Q: What does r2SCAN+rVV10 give for monoclinic C7H12N4O3S (P2_1)?
A: The electron mass (along a) is 0.96 m_e and the electron mass (along b) is 2.3 m_e.

Task: estimate the r2SCAN result for monoclinic Ba2Ca(HPO4)2(H2PO4)2 (P2_1/c).
Answer: mean Bader charge (Ba) 1.72 e, mean Bader charge (Ca) 1.67 e, mean Bader charge (H) 0.66 e, mean Bader charge (P) 3.87 e and mean Bader charge (O) -1.54 e

Q: What does r2SCAN give for monoclinic CsRbAuF6 (Cm)?
A: The energy above hull is 6 meV/atom, the cohesive energy is 3.20 eV/atom, the density is 5.41 g/cm³ and the formation energy with spin-orbit coupling is -2.091 eV/atom.

Task: estimate the r2SCAN result for rhombohedral Ni3AlO6 (R3).
Answer: formation energy -1.59 eV/atom

Task: estimate the HSE06 with spin-orbit coupling result for trigonal ZnHfN2 (P3m1).
Answer: band gap with spin-orbit coupling in HSE06 3.31 eV, spin splitting at the valence edge in HSE06 0.000 meV, linear coefficient of the valence edge's spin splitting in HSE06 0.02 eV Å, share of Rashba's pattern in the valence edge's spins in HSE06 0.00 %, spin splitting at the conduction edge in HSE06 23 meV and valley splitting of the valence edge in HSE06 0.000 meV

Task: estimate the r2SCAN+rVV10 result for AsP (R-3m).
Answer: field gradient Vzz (As) -11.3 ×10²¹ V/m², field gradient's asymmetry (As) 0.00, quadrupole coupling size (As) 85.2 MHz, highest NQR line (As) 42.6 MHz, field gradient Vzz (P) -2.81 ×10²¹ V/m² and field gradient's asymmetry (P) 0.00

Q: What does r2SCAN+U give for a statistically disordered mixed crystal of LuxY1−xVO3 (x = 0.125) (Pnma)?
A: The volume is 11.2 Å³/atom.

Q: What does r2SCAN give for tetragonal Pt2AuIn (I4/mmm)?
A: The absorption of a small sphere in water (400 to 700 nm) is 19 μm²/μm³ and the absorption of a small sphere in water (700 to 1350 nm) is 5.7 μm²/μm³.

Task: estimate the the study of a defect in HSE06 (with r2SCAN+rVV10's lattice and size correction) result for Ge on the Al site in tetragonal MgAlTe2I (I-42d).
Answer: Ge's donor level below the conduction-band bottom, by HSE06 1.47 eV, defect's acceptor level by HSE06, above the valence-band top 1.51 eV and defect's deepest level by HSE06, from the nearer band edge 1.16 eV

Q: What does HSE06 give for a monoclinic Ca2PtAs2(001) slab (C2/m) (9.6 Å film)?
A: The density of states within about 0.2 eV of the Fermi level is 0.386 states/eV per atom.

Q: What does r2SCAN give for cubic Mn3IrGe (P2_13)?
A: The formation energy is -0.33 eV/atom.

Task: estimate the r2SCAN result for monoclinic Bi2WO6 (C2/m).
Answer: volume 13.8 Å³/atom
In experiments on it, the volume is 14.40 Å³/atom (diffraction).

Q: What does r2SCAN+rVV10 give for trigonal Cu2Be13Te14 (P3m1)?
A: The shear modulus is 40 GPa and the Young's modulus is 98 GPa.

Task: estimate the HSE06 result for Sb on the Se site (site 1 of 2) in monoclinic Cd5SSe2Te2 (Cm) (1 in 6).
Answer: calculated widest gap near the Fermi level 1.180 eV and calculated gap between filled and empty levels 0.000 eV

Task: estimate the r2SCAN result for Ag2FeF6 (C2/m).
Answer: site moments (Ag) -0.20 μB and site moments (Fe) 3.74 μB

Task: estimate the PBEsol result for monoclinic Mg3Y4Co2 (P2/m) (+1.5% uniaxial strain along [100]).
Answer: calculated band gap 0.00 eV

Q: What does r2SCAN give for antimony-121 Mössbauer spectra of tetragonal Ni7GaSb2 (I4/mmm)?
A: The isomer shift against InSb (Sb) is 2.06 mm/s, the quadrupole coupling (Sb) is 4.73 mm/s, the field gradient Vzz (Sb) is -10.8 ×10²¹ V/m² and the field gradient's asymmetry (Sb) is 0.00.

Q: What does r2SCAN give for tetragonal Ca2Cu3AuGa4 (P-4m2)?
A: The mean Bader basin volume (Ca) is 13.9 Å³, the mean Bader basin volume (Cu) is 17.8 Å³, the mean Bader basin volume (Au) is 25.0 Å³ and the mean Bader basin volume (Ga) is 18.6 Å³.

Task: estimate the r2SCAN+rVV10 result for monoclinic Fr2VTeSe2 (C2/m).
Answer: mean electron effective mass 5.60 m_e

Task: estimate the r2SCAN result for Pa3Hg (P4/mmm).
Answer: absorption of a small sphere in water (400 to 700 nm) 10 μm²/μm³ and absorption of a small sphere in water (700 to 1350 nm) 2.9 μm²/μm³

Q: What does HSE06+D3(BJ) give for trigonal Ag2Ga2STe3 (P3m1)?
A: The calculated band gap is 0.00 eV.

Task: estimate the r2SCAN result for orthorhombic Fe24AsSe3S20 (Cmm2).
Answer: formation energy -0.50 eV/atom

Q: What does r2SCAN give for Fe–Hf–B metallic glass (85.4 at.% Fe, 1.4 at.% Hf and 13.2 at.% B) (remark: a learned potential made the glass; this method failed its lab check)?
A: The vibrational thermal conductivity at 300 K is 0.92 W/(m K).

Q: What does r2SCAN give for monoclinic Fe6CoRh4Ga (P2/m)?
A: The largest atomic moment is 3.31 μB, the magnetisation is 1.77 T, the size of the spin polarisation at Fermi level is 1 % and the lead of parallel spins over the best other order is 103.7 meV per magnetic atom.

Q: What does r2SCAN with spin–orbit coupling give for TaPtS5 (Cmcm) (remark: The undoped crystal's own electrons and holes change the coefficient by 10 μV/K or more up to 10²⁰ per cm³ at 300 K, up to 10²¹ at 600 K and up to 10²¹ at 900 K, and the second set's often at heavier doping and lower temperature too. Those values hang on the overlap, and on giving electrons and holes the same relaxation time. r2SCAN can close a real gap. HSE06 gives these bands no gap)?
A: The undoped conductivity over relaxation time (300 K) is 97 ×10¹⁸ per Ω m s, the undoped conductivity over relaxation time (600 K) is 100 ×10¹⁸ per Ω m s and the undoped conductivity over relaxation time (900 K) is 100 ×10¹⁸ per Ω m s.

Task: estimate the r2SCAN+rVV10 result for the VRh3(110) (Pm-3m)/Cu3NbS4(110) (P-43m) interface.
Answer: shortest distance across 2.26 Å and interface dipole -1.73 eV

Task: estimate the r2SCAN result for a tetragonal Ti4IrAg(001) slab (P4/mmm) (Ti-terminated, with Ti and Ir beneath).
Answer: work function 3.63 eV

Q: What does HSE06 with spin–orbit coupling give for orthorhombic ordered W0.5Mo0.5S2 (Amm2)?
A: The undoped conductivity over relaxation time (a, 900 K) is 0.0010 ×10¹⁸ per Ω m s, the undoped conductivity over relaxation time (b, 900 K) is 0.00057 ×10¹⁸ per Ω m s and the undoped conductivity over relaxation time (c, 900 K) is 0.00094 ×10¹⁸ per Ω m s.

Task: estimate the LDA result for BaMg2Ag2 (I4/mmm).
Answer: lowest optical phonon at the zone centre (negative if imaginary) 88.16 cm⁻¹

Q: What does HSE06 with spin–orbit coupling give for n-type carriers in orthorhombic LaInS3 (Pnma)?
A: The Seebeck coefficient at 300 K (doping 1e+18 per cm³) is -482 μV/K, the Seebeck coefficient at 300 K (doping 1e+19 per cm³) is -286 μV/K, the Seebeck coefficient at 300 K (doping 1e+20 per cm³) is -118 μV/K and the Seebeck coefficient at 300 K (doping 1e+21 per cm³) is -18 μV/K.

Task: estimate the r2SCAN+rVV10 result for rhombohedral AuSn2Te (R-3m).
Answer: reflectance (450 nm) 78 %, reflectance (550 nm) 80 %, reflectance (633 nm) 77 % and reflectance (650 nm) 77 %

Task: estimate the r2SCAN result for shandite Co3Sn2S2.
Answer: formation energy -0.29 eV/atom